Simulation summary

PBEsol run on AgHg2LuSe2S2 (Cm) finished: lowest Γ-point phonon frequency excluding acoustic modes (imaginary reported as negative) = 19.05 cm⁻¹
r2SCAN+rVV10 run on Na4BaBi2 (#166) finished: electron effective mass = 0.09 m₀
r2SCAN run on Ni3Sb (P-4m2) finished: volume per atom = 14.5 Å³/atom [experiment: Ni3Sb (Pmmn): volume = 13.02 Å³/atom (diffraction)]
r2SCAN+rVV10 run on FrH2 (C2/m) finished: 1s-projected electron count per H site in the occupied bands = 1.3, hydrogen 1s band centre (filled states only, valence band top at zero) = -2.99 eV
r2SCAN+rVV10 with HSE06 band edges run on ordered Hg0.75Cd0.25S (#31), mercury vacancy, lattice site 2a (0 0.17 0), growth environment most favourable for its incorporation (remark: further charges may be stable) finished: defect formation energy of the +4 charge state for EF at the valence band edge = 0.50 eV, defect formation energy of the +3 charge state for EF at the valence band edge = 0.70 eV, defect formation energy of the +2 charge state for EF at the valence band edge = 0.62 eV, defect formation energy of the +1 charge state for EF at the valence band edge = 1.32 eV, defect formation energy of the 0 charge state for EF at the valence band edge = 1.57 eV, defect formation energy of the -2 charge state for EF at the valence band edge = 2.79 eV
r2SCAN run on Cd2AlTaO6 (#14) finished: minimum aluminum–oxygen bond distance d_min = 1.92 Å, minimum tantalum–oxygen bond distance d_min = 1.99 Å, minimum cadmium–oxygen bond distance d_min = 2.25 Å
PBEsol run on Fe3NiCo2 (Cmmm) finished: speed of sound (longitudinal, polycrystalline) = 5.952 km/s, aggregate shear-wave velocity VS = 2.815 km/s, θD^el = 424.4 K
r2SCAN + SOC run on Ag2CuIBr2 (Cmc21) finished: valence-band spin-orbit splitting ΔSO = 0.17 eV, valence-band spin-splitting energy = 0.00 meV, SOC-induced conduction-band spin splitting = 0.00 meV, conduction band spin splitting parameter αc = 0.09 eV Å
r2SCAN+rVV10 run on Tl5Nb4Se8 (#6) finished: enthalpy of formation = -0.79 eV/atom
r2SCAN+rVV10 run on LiPH2Se2 (C2/m) finished: electron m* at 18° relative to the a axis = 0.26 m₀, electron effective mass along b = 0.62 m₀, effective mass of electrons at an angle of 18° to the normal of the ab plane = 1.3 m₀
r2SCAN run on B6O (#63) finished: frequency of the highest polar LO mode = 1152 cm⁻¹
r2SCAN run on InGaAs2(001) contacted by GdSi finished: areal energy density of the interface = -0.166 J m⁻²
r2SCAN+rVV10 run on Rb6I2BrCl3 (#12) finished: 4p-projected electron count per Rb site in the occupied bands = 6.0, rubidium 4p band centre (filled states only, valence band top at zero) = -9.35 eV, 5p-projected electron count per I site in the occupied bands = 5.7, iodine 5p band centre (filled states only, valence band top at zero) = -0.44 eV, 4p-projected electron count per Br site in the occupied bands = 5.8, bromine 4p band centre (filled states only, valence band top at zero) = -0.90 eV
HSE06 run on LaY3Se6 (#11), (100) surface plane, terminated by Se over Y, from the bulk band edges finished: surface ionisation energy = 5.34 eV
PET-MAD-S 1.6 (machine-learned potential) run on InAl2NAsP (#6), superlattice period 1 + 1 finished: volume per atom = 19.3 Å³/atom
r2SCAN+U run on Bi2Cr3O8 (P63mc) finished: 2p-projected electron count per O site in the occupied bands = 5.0, oxygen 2p band centre (filled states only, Fermi level at zero) = -3.59 eV